Calculated properties

Task: estimate the MS0 result for rhombohedral RhKF6 (space group #148).
Answer: net magnetic moment 0.25 μB per atom

Q: What does r2SCAN+rVV10 give for the tetragonal Ti2Nd2O5Se2 (001) surface (space group #139)?
A: The surface energy is 0.32 J/m².

Q: What does r²SCAN give for monoclinic WAlKO5 (space group #15)?
A: The mean Bader basin volume (K) is 17.0 Å³, the mean Bader basin volume (Al) is 3.7 Å³, the mean Bader basin volume (W) is 8.6 Å³ and the mean Bader basin volume (O) is 15.3 Å³.

Task: estimate the r²SCAN result for orthorhombic La2O2S (space group #58).
Answer: formation energy -3.39 eV per atom
When La2O2S (P-3m1) is measured, the formation enthalpy is -1724 kJ/mol (powder, average of compiled experimental values).

Task: estimate the r2SCAN+rVV10 result for Hf0.75Sc0.2Si0.05O0.76N0.76 glass (remark: a learned potential made the glass).
Answer: mean Born charge (Hf) 4.82 e, mean Born charge (N) -3.26 e, mean Born charge (O) -2.69 e, mean Born charge (Sc) 3.77 e and mean Born charge (Si) 3.35 e

Task: estimate the PBEsol result for tetragonal TaGe (space group #109).
Answer: lowest optical phonon at the zone centre (negative if imaginary) 93.87 cm⁻¹

Q: What does r²SCAN give for tetragonal Mg3As2O8 (space group #82)?
A: The shear modulus is 62.6 GPa, the Young's modulus is 160 GPa, the Poisson ratio is 0.28, the density is 4.01 g/cm³, the hydrostatic bulk modulus is 115 GPa and the universal anisotropy index is 0.30.

Q: What does PBEsol give for orthorhombic PtCs2Cl2Br2 (space group #25)?
A: The static dielectric constant is 5.3.